zinc blende aluminum phosphide, at 6 GPa; PBEsol+D3; directionally averaged hole effective mass (harmonic mean): 0.359 m0
AlIn3P4 [P-4m2, tetragonal]; DFT-PBEsol; second-order elastic constant C33: 100.2 GPa; second-order elastic constant C44: 46.08 GPa; Poisson's ratio from the Hill-averaged bulk and shear moduli: 0.289; Vickers hardness HV from an empirical formula: 5.287 GPa; polycrystalline longitudinal sound velocity: 5.256 km/s; S-wave velocity of the polycrystalline material: 2.861 km/s
NiIn2 [I4/mcm, tetragonal], fixed Zr2Ni cell; DFT-PBE (remark: doubtful); density of electronic states g(E) within roughly 0.2 eV on either side of the Fermi level: 0.462 states/eV per atom
SnNiIn2 [Fm-3m, cubic]; PET-OMat-S (machine-learned potential) (remark: without LO-TO splitting); highest phonon wavenumber at q = 0 (without LO–TO splitting): 108 cm-1
TlBiTe2 (thallium bismuth telluride) [R-3m, rhombohedral]; DFT-HSE06; volume: 35.5 Å³ per atom
TlPdPS4 [P42/mcm]; DFT-r2SCAN; ε∞: 5.05
SnSr5Br6 [C2/m, monoclinic]; r2SCAN+rVV10; calculated band gap: 1.13 eV
TaNb2CN2 [P3m1, trigonal]; DFT-PBEsol; volume: 10.8 Å³ per atom
Co3La3CaC3 [Imm2, orthorhombic]; DFT-r2SCAN; volumetric mass density: 5.48 g cm⁻³; E_coh per atom: 5.19 eV per atom; density of states at the Fermi level: 0.409 per eV per atom
SrCoGe2O6 [P63]; r2SCAN+U (remark: the magnetic order is undecided); highest magnetic moment on any atom: 2.55 μB; spontaneous magnetization: 0.27 T; min(E_non-FM) − EFM: 0.0 meV per magnetic atom
RuNi2Si6 [Immm], (110) surface, 9.5 Å film; RPBE (remark: doubtful: it includes the strain energy of another functional's geometry); surface formation energy: 1.13 J m-2
KFe2AsSe [Amm2]; DFT-r2SCAN; effective hole mass mh* along the direction of largest mass: 36.86 m0; energy separation to the next band at the valence band maximum: 0.02 eV; minimum energy separation to the next conduction band for states near the CBM: 0.11 eV; smallest energy separation to the next band among states near the valence band maximum: 0.00 eV
Pb5Ca2Si [P4/mmm, tetragonal], wavelength: 532, thickness: 10; DFT-PBEsol; minimum principal-axis plasma energy ħω_p,min: 4.31 eV; 532 nm reflectivity: 81 %; plasmonic figure of merit −ε′/ε″ at 532 nm: 1.77; L*: 93; color coordinate a*: 0.00; b* component in CIE L*a*b* color space: 2
AlBP2 [P-4m2, tetragonal], (110) in-plane biaxial strain of -1.5%; DFT (LDA); energy relative to the unstrained structure: 4.897 meV per atom; mean in-plane normal stress in the tension-positive convention: -3.465 GPa
CsCl-type RhSc, (110) facet, slab thickness = 6.8 Å; DFT-r2SCAN; mean nearest-neighbour distance: 2.722 Å; film thickness measured between the outermost atomic centers: 4.596 Å; shortest nearest-neighbor distance: 2.662 Å
PdSrGe3 [I4mm, tetragonal]; DFT-r2SCAN; volume: 20.6 Å³ per atom
cubic RbClO4 [F-43m], start: r²SCAN; GW (G0W0 from r2SCAN); calculated band gap: 9.26 eV
SiO2 [P21/c]; r2SCAN+rVV10; enthalpy of formation: -3.02 eV per atom [measured: SiO2 (alpha quartz, P3121): formation enthalpy -910.94 kJ/mol]
BaIn2Cl6 [P-6c2]; DFT-r2SCAN; calculated band gap: 2.42 eV
CsCl-type rhodium aluminide; rev-vdW-DF2; density of electronic states g(E) within roughly 0.2 eV on either side of the Fermi level: 0.265 states/eV per atom; avg. Fermi velocity vF: 5.464 10⁵ m/s
rutile MgF2 [P42/mnm]; HSE06@PBE; calculated band gap: 9.29 eV [measured: band gap 12.4 eV (reflectance)]
LiGaO2 (lithium gallate) [P3m1, trigonal]; DFT-PBE (remark: doubtful); static dielectric constant ε0: 10.0 [measured: LiGaO2 (Pna21): static permittivity 8.5 (for longitudinal-wave transducer element)]
Au2Na [P6/mmm, hexagonal]; DFT-r2SCAN; volume: 19.0 Å³ per atom [measured: Au2Na (Fd-3m): volume 20.16 Å³/atom (diffraction)]
CsTaB2O6 [Amm2]; DFT-PBEsol; enthalpy of formation: -2.64 eV per atom
Po3O4Te2 [R-3m, rhombohedral]; DFT-HSE06; calculated smallest direct gap: 1.91 eV
InVCl3 [Imma]; r2SCAN+U+rVV10; volumetric mass density: 3.78 g cm⁻³; energy above the lowest-energy combination of other phases: 38 meV per atom
half-Heusler IrMnSb [F-43m, cubic]; DFT-r2SCAN (remark: the magnetic order is undecided); net magnetic moment μ: 1.15 μB/atom [measured: saturation moment per atom 1.27 μB (C1_b half-Heusler)]
FeSrBaO4 [Aea2, orthorhombic]; r2SCAN+U; volume: 14.2 Å³ per atom
SrTa2O6 (strontium metatantalate) [P-31m, trigonal]; DFT-HSE06; calculated band gap: 6.06 eV [measured: SrTa2O6 (phase not stated): band gap 4.4 eV (powder)]
Ga8Eu3 [Immm, orthorhombic]; DFT-r2SCAN; net magnetic moment μ: 1.91 μB/atom
RbCrCl3 [C2/c]; DFT-PBE; volumetric mass density: 2.85 g cm⁻³; E_coh per atom: 3.26 eV per atom
vacancy-ordered double perovskite Rb2PdCl6 [Fm-3m]; HSEsol; calculated band gap: 2.49 eV